Simulation summary

According to HSE06, Pb15CuS48 (No. 8) has a calculated minimum direct band gap of 1.06 eV.

At the HSE06+D3 level, Nd2GeBr2 (P-3m1) (remark: 4f levels left out) shows a calculated minimum direct band gap of 0.66 eV and a calculated energy gap including spin-orbit interaction of 0.28 eV.

At the r²SCAN+U level, LaCuTc2O6 (No. 137) shows a calculated minimum direct band gap of 0.67 eV.

According to HSE06, Nb3SICl6 (P3m1) has a calculated minimum direct band gap of 1.68 eV, a calculated energy gap including spin-orbit interaction of 1.68 eV and a calculated minimum direct band gap with spin-orbit coupling of 1.68 eV.

According to HSE06, CuCoCrO4 (No. 91) has a calculated minimum direct band gap of 2.25 eV.

According to HSE06+D3, CuMnRhO4 (No. 74) has a calculated minimum direct band gap of 1.05 eV and a density ρ of 6.59 g/cm^3.

At the r²SCAN+U level, Ba2CuMgCr2F14 (No. 15) shows a calculated minimum direct band gap of 2.39 eV.

At the HSE06 level, Ba2Ca(PO4)2 (No. 12) shows a calculated minimum direct band gap of 5.66 eV and a calculated energy gap including spin-orbit interaction of 5.55 eV.

Experimentally, SnNb2O6 (C2/c) has a band gap of 2.4 eV. At the HSE06 level, foordite (SnNb2O6) shows a calculated minimum direct band gap of 2.63 eV, a calculated energy gap including spin-orbit interaction of 2.50 eV and a calculated minimum direct band gap with spin-orbit coupling of 2.63 eV.

According to HSE06, Y7As3Se6 (No. 148) has a calculated minimum direct band gap of 1.93 eV and a calculated energy gap including spin-orbit interaction of 0.85 eV.

At the r2SCAN level, CuPd3F9 (No. 9) shows a calculated minimum direct band gap of 0.74 eV.

According to r2SCAN, Bi4O5F2 (No. 4) has a calculated minimum direct band gap of 3.37 eV and a calculated energy gap including spin-orbit interaction of 3.05 eV.